Q: What does r2SCAN+rVV10 give for BaBi2CsGa in Ima2?
A: The compression modulus is 22 GPa.

Q: What does r2SCAN meta-GGA give for ZrCuSiAs-type AsLaOZn?
A: The compression modulus is 75 GPa.

Q: What does DFT (PBEsol) give for Ge2TaZr in R-3m?
A: The compression modulus is 141 GPa.

Task: estimate the DFT (PBE) result for ClF3K4 in Pm-3m.
Answer: compression modulus 23 GPa

Task: estimate the DFT (PBE) result for B4S4V5 in C2/m.
Answer: compression modulus 146 GPa

Task: estimate the PET-OMAD-S (machine-learned potential) result for AuAgCd2 in Fm-3m.
Answer: compression modulus 100 GPa

Task: estimate the DFT (PBEsol) result for cubic boron phosphide (-1.2% [111] uniaxial strain).
Answer: compression modulus 176 GPa
In experiments on unstrained BP (F-43m), the bulk modulus is 172 GPa.

Q: What does DFT (PBEsol) give for CTiW in P3m1?
A: The compression modulus is 257 GPa.

Task: estimate the r2SCAN+U result for Ga2O8PV in C2.
Answer: compression modulus 12 GPa

Q: What does r2SCAN meta-GGA give for CuGaTh in P63mc?
A: The compression modulus is 99 GPa.

Q: What does PET-OMAD-S (machine-learned potential) give for In3BP4 in P-43m?
A: The compression modulus is 80 GPa.

Q: What does MEAM (force field) give for CoCu2 in P-3m1?
A: The compression modulus is 174 GPa.

Task: estimate the DFT (PBEsol) result for Li2AgIn in F-43m.
Answer: compression modulus 51 GPa

Task: estimate the DFT (PBE) result for Nb in Im-3m.
Answer: compression modulus 170 GPa
In the lab, Nb (Im-3m) shows a bulk modulus of 170.3 GPa (bcc).

Q: What does DFT (PBEsol) give for chalcopyrite CuGaSe2 in I-42d?
A: The compression modulus is 71 GPa.
When CuGaSe2 (I-42d) is measured, the bulk modulus is 71 GPa (chalcopyrite).

Task: estimate the r2SCAN+rVV10 result for CaCd2Po4Zn in I-42m.
Answer: compression modulus 34 GPa

Q: What does DFT (PBE) give for B4SiV4 in Immm?
A: The compression modulus is 252 GPa.

Q: What does DFT (PBEsol) give for Lu3TiH8 in Pm-3m?
A: The compression modulus is 108 GPa.

Q: What does PBE+D3(BJ) give for zinc silicon nitride in P3m1?
A: The compression modulus is 175 GPa.

Q: What does r2SCAN meta-GGA give for uranium trioxide in Cmmm?
A: The compression modulus is 89 GPa.

Task: estimate the DFT (PBE) result for yttrium phosphide in P63/mmc.
Answer: compression modulus 67 GPa

Q: What does r2SCAN meta-GGA give for cubic barium stannate in Pm-3m?
A: The compression modulus is 159 GPa.
Experimentally, it has a bulk modulus of 145.87 GPa (cubic, ceramic, 298 K, about 95% dense, derived from measured E and G).

Q: What does DFT (PBE) give for La3Pd4Zn4 in Immm?
A: The compression modulus is 79 GPa.

Task: estimate the vdW-DF-C09 result for calcium hexafluorosilicate in Fm-3m.
Answer: compression modulus 69 GPa

Task: estimate the DFT (PBEsol) result for Cd2S3Zn in Imm2.
Answer: compression modulus 67 GPa

Q: What does r2SCAN+rVV10 give for rubidium niobate in P4/mbm?
A: The compression modulus is 109 GPa.

Task: estimate the r2SCAN meta-GGA result for B6GdV2 in P6/mmm.
Answer: compression modulus 237 GPa

Task: estimate the DFT (PBEsol) result for cubic rhenium trioxide (pressure: 20 GPa).
Answer: compression modulus 347 GPa
Measurements on ReO3 (Pm-3m) at ambient pressure find a bulk modulus of 211 GPa (from measured elastic constants).

Q: What does DFT (PBE) give for InPd2Sm in Fm-3m?
A: The compression modulus is 97 GPa.

Q: What does DFT (PBEsol) give for N2NaTa in R-3m (-1.6% (11-20) biaxial strain)?
A: The compression modulus is 161 GPa.

Q: What does DFT (PBEsol) give for Ag2GaSc in Fm-3m?
A: The compression modulus is 106 GPa.

Q: What does DFT (PBEsol) give for Br4Na3Rb in Pm-3m?
A: The compression modulus is 19 GPa.